Computed values

We ran r²SCAN+U on MnSe2O5 (C2/c) and found that its volume is 14.2 Å³ per atom. When MnSe2O5 (Pbcn) is measured, the volume is 14.21 Å³/atom (diffraction).